formula & symmetry & system & theory & remark & result & lab value \\
\hline
Zn$_{0.78}$Si$_{0.22}$O$_{1.22}$ glass & - & - & r²SCAN+rVV10 & a learned potential made the glass & density d 4.71 g/cm³ & - \\
H-terminated diamond(100)/Ni$_2$Ga$_3$ interface & - & - & r²SCAN & - & γ$_{int}$ 1.52 J/m² & - \\
CdBa$_2$B$_2$O$_6$ & C2/m, no. 12 & - & RS-DDH & - & calculated smallest direct gap 6.191 eV & - \\
Sr5Si3 on Si(001), with segregated Ge & - & - & r²SCAN & - & γ$_{int}$ 0.11 J/m² & - \\
Al7BN8 & Cm & B 1s core level, reference: ZrB2, in space group 191 & r²SCAN & - & binding energy with respect to the top of the valence band 189.30 eV; XPS binding energy shift 1.40 eV; ΔBE (initial-state contribution) -0.08 eV; relaxation contribution to the binding energy shift 1.49 eV & - \\
NiSrP & P6$_3$/mmc, no. 194 & - & r²SCAN & - & unscreened Drude plasma frequency ħω_p 4.36 eV; smallest eigenvalue of the unscreened plasma frequency tensor 0.81 eV; first (lowest) plasmon energy 14.35 eV; −ε$_1$/ε$_2$ at 633 nm 0.06; percentage of solar radiation absorbed by an opaque slab 47 % & - \\
PdAg$_2$O$_2$ & Immm, no. 71 & - & r²SCAN & - & average net Bader charge per Ag atom 0.56 e; average net Bader charge per Pd atom 0.81 e; average net Bader charge per O atom -0.97 e & - \\
Al$_{0.5}$Zn$_{0.5}$O$_{0.91}$N$_{0.23}$/GaN interface & - & - & r²SCAN with hybrid band edges & a learned potential made the glass & valence band offset of the semiconductor with respect to the insulator 0.484 eV & - \\
K2ScSbTe3S & Pm & -2.4% uniaxial strain along [001] & MACE-MPA-0 (machine-learned potential) & - & cell volume per atom 32.0 Å^3/atom & - \\
LiLa2VO6 & P-1 & - & r²SCAN shifted to the HSE06 gap & - & static index of refraction (electronic only) 1.99; high-frequency dielectric constant ε$_∞$ 3.98; refractive index at a wavelength of 589 nm 2.04; double refraction at long wavelengths 0.071; birefringence value (Δn) at λ = 589 nm 0.081; constringence 32 & - \\
RhSiTe & Pbca, no. 61 & (0 0 1)-oriented surface & RPBE & - & H adsorption energy (RPBE) 0.35 eV & - \\
Sn$_2$Ag$_2$Mg$_2$Ba & R$\bar{3}$m, no. 166 & - & r²SCAN & - & electronic DOS at the Fermi energy 0.28 per eV per atom & - \\
GaAuSiO$_5$ & Cmcm, no. 63 & - & r²SCAN & - & calculated direct band gap 2.27 eV & - \\
Pt$_2$B(0001) (P6$_3$/mmc) on top of YRh$_2$(111) (Fd$\bar{3}$m) & - & - & r²SCAN+rVV10 & - & work of separation 4.96 J/m²; shortest distance across the interface 2.74 angstrom; junction contact potential 2.02 eV & - \\
NbEuO$_4$ & C2/c, no. 15 & titanium replacing europium (TiEu), site fraction 1/4 & HSE & doubtful: it includes the strain energy of another functional's geometry & substitution energy E$_{sub}$ 2.06 eV & - \\
InBa$_2$GeTe$_5$ & Cmc2$_1$, no. 36 & - & r²SCAN+rVV10 & - & DOS-weighted average of E − E$_F$ over occupied Ge 4s states -7.36 eV; Ge 4p orbital occupancy per atom 2.2; Te 5s orbital occupancy per atom 1.8; DOS-weighted average of E − E$_F$ over occupied Te 5s states -10.41 eV; Te 5p orbital occupancy per atom 4.7; DOS-weighted average of E − E$_F$ over occupied Te 5p states -1.77 eV & - \\
HgAg$_2$IBr$_3$ & Cm, no. 8 & - & r²SCAN+rVV10 & - & d$_{NN}$(Hg–Br) 2.60 angstrom; d$_{NN}$(Ag–Br) 2.71 angstrom; d$_{NN}$(Hg–I) 2.73 angstrom & - \\
RbCs$_5$F$_6$ & C2/m, no. 12 & - & r²SCAN & - & m$_n$* at 13° to the bc-plane normal 0.43 mₑ; electron mass transverse to that direction 0.44 mₑ & - \\
Bi$_2$Pd$_8$S & Immm, no. 71 & - & r²SCAN & - & ε$_2$^inter(3 eV) 12; ε$_2$^inter(5 eV) 6.5 & - \\
MoBO₄ & I4̄ & keeping the CrBO₄ lattice & GGA-PBEsol & - & net magnetic moment μ 0.17 μB/atom & - \\
Li$_2$O & Fm$\bar{3}$m, no. 225 & hydrogen at an interstitial site (H$_\text{i}$) & HSE & - & (+/−) level relative to the valence band maximum 3.77 eV; (+/−) level's depth below the conduction band minimum 2.88 eV & - \\
Zn$_4$(C$_2$O$_4$)(PO$_4$)$_2$·2H$_2$O & P2$_1$/c, no. 14 & - & r²SCAN+rVV10 & - & V$_{zz}$ at the C nucleus 3.83 ×10²¹ V/m²; EFG asymmetry parameter η at the C site 0.36; V$_{zz}$ at the P nucleus -1.16 ×10²¹ V/m²; EFG asymmetry parameter η at the P site 1 & - \\
IrB & P4/nmm, no. 129 & - & r²SCAN & - & shear modulus G 156 GPa; E-modulus 396 GPa; ν 0.27; ρ$_{calc}$ 15.8 g/cm³; incompressibility K 283 GPa; universal elastic anisotropy index 0.24 & - \\
Mn$_3$Sr$_4$O$_8$Cl$_2$ & I4/mmm, no. 139 & 300 K & r²SCAN+U+rVV10 & - & frequency at 50% cumulative lattice thermal conductivity for 100 nm grains 102 cm^-1; frequency at 90% cumulative lattice thermal conductivity for 100 nm grains 334 cm^-1 & - \\
C8H12CdN8O4 & P21/c & - & HSE & - & calculated direct band gap 4.44 eV; calculated band gap in the presence of spin-orbit coupling 4.03 eV & - \\
EuCsS$_2$ & P6$_3$/mmc, no. 194 & - & r²SCAN+rVV10 & - & wavelength of the dip in reflectivity 430 nm; reflectance at the local minimum of the reflection spectrum 13 % & - \\
In$_4$HgTe$_3$ & P2/c, no. 13 & - & isotropic Eliashberg theory in r²SCAN & - & superconducting T$_c$ within the isotropic approximation to Eliashberg theory 2.1 K & - \\
Pd4Ag3Au2 & C2/m & - & r²SCAN & - & electronic DOS at the Fermi energy 0.33 per eV per atom & - \\
Pt$_4$MgCa$_2$Sb$_3$ & P$\bar{4}$m2, no. 115 & - & r²SCAN & - & C$_{abs}$/V of a small sphere in water (400–700 nm) 22 μm²/μm³; C$_{abs}$/V of a small sphere in water (700–1350 nm) 8.5 μm²/μm³ & - \\
zircon-type NbBO$_4$ & - & temperature: 300, mass of: Nb, mass: 180.9 & Boltzmann equation in r²SCAN, with Nb's mass set to 180.9 & - & orientation-averaged phonon thermal conductivity at 300 K from the Boltzmann transport equation using r²SCAN and a modified mass for one element 37.26 W/m-K; largest principal value of the r2SCAN BTE lattice thermal conductivity tensor at 300 K with the mass of one element artificially altered 43.15 W/m-K; lattice thermal conductivity along the least conductive direction at 300 K (BTE, r2SCAN, one element's atomic mass modified) 34.32 W/m-K; r2SCAN-BTE phonon thermal conductivity anisotropy factor (highest/lowest direction) at 300 K after changing the atomic mass of one element 1.26; r2SCAN BTE isotope-pure κ$_{ph}$ at T = 300 K, averaged over directions, with one element assigned a different mass 37.40 W/m-K; mean fractional linewidth ⟨Γ/ω⟩ at T = 300 K from the phonon BTE (r2SCAN, one element assigned a different mass) 0.67 % & - \\
wurtzite ZnTe & - & silver replacing zinc (AgZn), site fraction 1/18 & HSE & - & calculated largest E$_g$ near the Fermi energy 2.007 eV; calculated HOMO-LUMO gap 0.000 eV & ZnTe (P63mc): band gap 2.3 eV (nanostructure, micro-photoluminescence of single nanowires at room temperature) \\
CoBa$_2$TeO$_6$ & Fm$\bar{3}$m, no. 225 & - & r²SCAN+U & - & root-mean-square displacement of Ba along one axis at 0 K 0.034 angstrom; root-mean-square displacement of Co along one axis at 0 K 0.041 angstrom; root-mean-square displacement of Te along one axis at 0 K 0.027 angstrom; root-mean-square displacement of O along one axis at 0 K 0.059 angstrom & - \\